Simulation summary

r²SCAN predicts that BePt [Pm-3m] has an average volume per atom of 11 Å^3/atom. WC predicts that face-centered cubic barium has an average volume per atom of 50 Å^3/atom. Experiment gives Ba (Im-3m) a volume of 62.50 Å³/atom (5 K, diffraction). r²SCAN predicts that Zr3C2N [I4/mmm] has an average volume per atom of 13 Å^3/atom. r²SCAN+rVV10 gives Pb(OH)2 [C2/c] an average volume per atom of 12 Å^3/atom. GGA-PBE gives BaLi4 [I4/mmm] an average volume per atom of 31 Å^3/atom. Experiment gives BaLi4 (P63/mmc) a volume of 30.88 Å³/atom (293 K, diffraction). LDA gives IrSe2 [P42/mnm] an average volume per atom of 20 Å^3/atom. As measured, IrSe2 (Pnma) has a volume of 19.35 Å³/atom (diffraction). r²SCAN gives Sc3CaO4 [Pm-3m] an average volume per atom of 12 Å^3/atom. rev-vdW-DF2 gives KAs4O6I [P6/mmm] an average volume per atom of 19 Å^3/atom. Experimentally, it has a volume of 18.45 Å³/atom (diffraction). r²SCAN+rVV10 gives RuPo2 [P21/m] an average volume per atom of 27 Å^3/atom. r²SCAN gives Bi2LuO4Br [P4/mmm] an average volume per atom of 17 Å^3/atom. Experiment gives it a volume of 16.82 Å³/atom (diffraction). r²SCAN gives gadolinium oxychloride [P-6m2] an average volume per atom of 19 Å^3/atom. r²SCAN gives VBa3O5 [I4/mcm] an average volume per atom of 17 Å^3/atom. r²SCAN+rVV10 gives Hg3Cs2Po4 [C222] an average volume per atom of 40 Å^3/atom. r²SCAN+D4 predicts that Ir2ZrThSb2 [I-42d] has an average volume per atom of 23 Å^3/atom. r²SCAN gives CaFeO2 [P-421m] an average volume per atom of 12 Å^3/atom. As measured, CaFeO2 (P4/mmm) has a volume of 12.69 Å³/atom (diffraction). r²SCAN+rVV10 gives BiAuPo2 [R-3m] an average volume per atom of 30 Å^3/atom. PET-OMat-S (machine-learned potential) predicts that GaScY2N4 [R-3m] has an average volume per atom of 13 Å^3/atom. LDA gives body-centered cubic vanadium an average volume per atom of 13 Å^3/atom. As measured, V (Im-3m) has a volume of 13.89 Å³/atom (diffraction). HSE gives UCrSrCsO6 [F-43m] an average volume per atom of 14 Å^3/atom. r²SCAN gives C15 Zn2Hf an average volume per atom of 16 Å^3/atom. Measurements on Zn2Hf (Fd-3m) find a volume of 16.34 Å³/atom (diffraction). r²SCAN+SOC gives alpha-molybdenum diboride an average volume per atom of 9 Å^3/atom. In experiments on it, the volume is 8.36 Å³/atom (diffraction). r²SCAN predicts that K2SiOTe2 [Cmc21] has an average volume per atom of 32 Å^3/atom. r²SCAN+D4 gives ordered PSe0.5S0.5 [Cmc21] an average volume per atom of 27 Å^3/atom. GGA-PBE predicts that ZrU2P3 [I4/mmm] has an average volume per atom of 20 Å^3/atom. bond-order (force field) gives zinc-blende CdSe [F-43m] an average volume per atom of 28 Å^3/atom. Experimentally, CdSe (P63mc) has a volume of 28.05 Å³/atom (diffraction). r²SCAN gives ZnRb4O3 [P63/mmc] an average volume per atom of 27 Å^3/atom. GGA-PBEsol gives TiHfSi [I4/mmm] an average volume per atom of 17 Å^3/atom. r²SCAN predicts that GaMnSr2O5 [Cmc21] has an average volume per atom of 14 Å^3/atom. As measured, GaMnSr2O5 (Ima2) has a volume of 13.39 Å³/atom (diffraction). GGA-PBE gives ZnIrTa [P63/mmc] an average volume per atom of 15 Å^3/atom. PW91 predicts that antifluorite potassium selenide has an average volume per atom of 38 Å^3/atom. In experiments on it, the volume is 37.69 Å³/atom (diffraction). r²SCAN+U predicts that ZnSnF6 [R-3] has an average volume per atom of 13 Å^3/atom. Experiment gives ZnSnF6 (R-3) a volume of 13.55 Å³/atom (diffraction). PET-OMat-S (machine-learned potential) gives zinc-blende boron phosphide (-1.5% (001) biaxial strain) an average volume per atom of 11 Å^3/atom. When unstrained BP (F-43m) is measured, the volume is 11.68 Å³/atom (diffraction).